Calculated properties

Sc2Ni6C in Fm-3m | r²SCAN | number of electrons in occupied 3d states per Sc atom 1.9 | normalized first moment of the occupied Sc 3d projected density of states about EF -3.01 eV | number of electrons in occupied 3d states per Ni atom 8.8 | normalized first moment of the occupied Ni 3d projected density of states about EF -2.38 eV | number of electrons in occupied 2p states per C atom 3.6 | normalized first moment of the occupied C 2p projected density of states about EF -5.87 eV
Sr₂MgZn₃Sn₄ intermetallic in P4̄m2 | r²SCAN | PDOS(EF) of strontium 4d orbitals per eV per atom of Sr 0.17 | PDOS(EF) of zinc 3d orbitals per eV per atom of Zn 0.008 | PDOS(EF) of tin 5s orbitals per eV per atom of Sn 0.041 | PDOS(EF) of tin 5p orbitals per eV per atom of Sn 0.35
beryllium zinc oxide (BeZn₃O₄) in P4̄m2 | MACE-MPA-0+D3(BJ) (machine-learned potential) | c44 68.35 GPa | VRH Poisson's ratio 0.341 | longitudinal acoustic velocity (polycrystalline average) 6.411 km/s | transverse acoustic velocity vT in polycrystalline form 3.151 km/s | Debye temperature ΘD from the average sound velocity 479.2 K
MgAu₂AgAl₂ intermetallic in P3̄m1 | HISS | density of states within about 0.2 eV of the Fermi energy 0.241 states/eV per atom
Ca2SnMoO6 in P21/c | r2SCAN shifted to the HSE06 gap | calculated energy difference ΔE (absorption onset minus band gap) 0.12 eV | direct absorption onset at α = 10 μm⁻¹ 1.94 eV | direct-transition absorption coefficient α(589 nm) 24 per μm | theoretical maximum power conversion efficiency of a 0.5 μm thick solar cell from direct absorption 16.6 %
Sn₂Pb₂SSe₂Te in Pmm2 | LDA | softest optical mode frequency at q = 0 (negative if unstable) -26.45 1/cm
V2Se9 in C2/c, Se 3d5/2 core level | HSE06 | electron binding energy with the valence band edge Ev taken as zero 53.15 eV
barium manganese fluoride (BaMnF₅) in P2₁2₁2₁ | r2SCAN+U and HSE06 | piezoelectric stress coefficient e33 maximized over crystal orientation 0.06 C/m2 | effective d33 along the optimum direction 1.1 pC/N | maximum shear piezoelectric charge constant 4.7 pC/N | hydrostatic d coefficient magnitude 0.0 pC/N | longitudinal g_max 14.1 mV m/N | (k_t²)_max 0.1 %
alpha-CdSO4 in Pmn21 | a hybrid's calculation of manganese's light (HSE06 ΔSCF on r2SCAN+U's structure, scaled to measurement) | emission energy Eem of Mn²⁺ 2.254 eV
scandium thallium oxide (Sc₃TlO) in Pm3̄m | GGA-PBEsol | density of states within about 0.2 eV of the Fermi energy 0.612 states/eV per atom | polycrystalline shear modulus in the Voigt-Reuss-Hill approximation 69.88 GPa | VRH-averaged elastic modulus E 172.9 GPa | c11 203.9 GPa | c12 62.50 GPa | c44 69.36 GPa
Fe₅Co₆In intermetallic in Immm, (001)-plane biaxial strain: -1.6% | HISS | calculated electronic band gap 0.00 eV
strontium calcium iridium oxide (Sr₂CaIrO₆) in Fm3̄m | r2SCAN shifted to the HSE06 gap | direct-transition absorption coefficient α(589 nm) 0.61 per μm | theoretical maximum power conversion efficiency of a 0.5 μm thick solar cell from direct absorption 14.0 %
Al2SnOCl6 in P21/c | r2SCAN+SOC | spin-splitting energy ΔE (VB) 0.00 meV | α (VB spin splitting) 0.00 eV Å | magnitude of the conduction-band spin splitting 0.00 meV | spin-splitting coefficient α for conduction electrons 0.00 eV Å
barium gallium selenide (BaGa₂Se₄) in Cccm, 300 K | r2SCAN+rVV10 | cubic anharmonicity of the forces at classical thermal amplitudes as a percentage of the harmonic term 19 | percent of heat-carrying phonon scattering due to four-phonon processes 8 | coherence contribution to lattice thermal conductivity in percent 4
iron metagermanate clinopyroxene in C2/c, (110)-oriented surface, 13.0 Å slab | vdW-DF | total magnetic moment per atom 0.80 μB/atom
MoSi₂ (001) on top of Cu₂ZnSnSe₄ (100) | r2SCAN+rVV10 | shortest film–substrate distance 2.30 Å | dipole potential step across the interface -0.05 eV
AsSe in F-43m, at 4.5 GPa | r2SCAN+D3(BJ) | average volume per atom 26.9 Å3/atom [measured: AsSe (P21/c) at ambient pressure: volume 26.63 Å³/atom (diffraction)]
copper bismuth telluride (CuBiTe) in Pmn2₁ | r²SCAN (remark: doubtful) | density of states within about 0.2 eV of the Fermi energy 0.302 states/eV per atom
Ca2Pd4ZnSi3 in P-4m2 | r²SCAN | PDOS(EF) of calcium 3d orbitals per eV per atom of Ca 0.41 | PDOS(EF) of palladium 4d orbitals per eV per atom of Pd 0.26 | PDOS(EF) of zinc 3d orbitals per eV per atom of Zn 0.011 | PDOS(EF) of silicon 3p orbitals per eV per atom of Si 0.64
Pu₃SeBr₇ in P3m1 | r2SCAN+rVV10 | saturation magnetisation μ_0M_s 0.45 T
Er-124 (Ba₂ErCu₄O₈) | r²SCAN | electric field gradient Vzz at Ba 10.8 ×10²¹ V/m² | EFG asymmetry parameter η at the Ba site 0.59 | Ba quadrupolar coupling magnitude 61.6 MHz | Ba NQR frequency ν_NQR (highest line) 32.5 MHz
WZ aluminium arsenide, interstitial hydrogen (Hᵢ), at the chemical potential limit most favorable to the defect | r2SCAN with HSE06 band edges | formation energy with the Fermi level at midgap 1.87 eV
CdGeTeO₆ in P312 | LDA (remark: doubtful) | harmonic mean of the directional hole effective masses 1.198 mₑ
potassium thallium indium bromide (K₃TlIn₂Br₆) in C2/m | r2SCAN+rVV10 | mean K Bader volume 21.8 Å3 | mean Tl Bader volume 33.3 Å3 | mean In Bader volume 32.4 Å3 | mean Br Bader volume 43.6 Å3
strontium calcium platinum oxide (Sr₇CaPt₂O₁₂) in R32, 300 K | r²SCAN | frequency at which the normalised accumulated lattice thermal conductivity reaches 50% 58 1/cm | frequency at which the normalised accumulated lattice thermal conductivity reaches 90% 133 1/cm
La₃ZnIn₂ intermetallic in P4/mmm | r²SCAN | PDOS(EF) of lanthanum 5d orbitals per eV per atom of La 0.91 | PDOS(EF) of lanthanum 4f orbitals per eV per atom of La 0.087 | PDOS(EF) of zinc 3d orbitals per eV per atom of Zn 0.013 | PDOS(EF) of indium 5s orbitals per eV per atom of In 0.033 | PDOS(EF) of indium 5p orbitals per eV per atom of In 0.42
SnGe3 in P-4m2 | r²SCAN | vibrational free energy at 50 K 30 meV atom⁻¹ | vibrational free energy at 100 K 26 meV atom⁻¹ | vibrational free energy at 200 K 6 meV atom⁻¹ | vibrational free energy at 298 K -25 meV atom⁻¹ | vibrational free energy at 600 K -162 meV atom⁻¹ | vibrational free energy at 1000 K -404 meV atom⁻¹
Ta6Nb5Au in Immm | r²SCAN | maximum ρλ over the transport axes 12.7 ×10⁻¹⁶ Ω m²
amorphous Ga91Ge9 oxide | r2SCAN with HSE06's shift (remark: a learned potential made the glass) | refractive index (633 nm) 1.895
karrooite (MgTi2O5) in Cmcm | PBEsol+DMFT | largest long-lived d-shell local moment in the paramagnetic state 0.027 Bohr magnetons | max. d-shell μ_inst 1.167 Bohr magnetons
Sr2PtZn7 in P-4m2 | r²SCAN | maximum ρλ over the transport axes 22.3 ×10⁻¹⁶ Ω m²
AgAlTe₂ (silver aluminum ditelluride) in I4̄2d, (110)-plane biaxial strain: -0.8% | GGA-PBEsol | energy difference ΔE with respect to the unstrained lattice 0.951 meV atom⁻¹ | half-trace of the in-plane stress tensor (compression negative) -0.637 GPa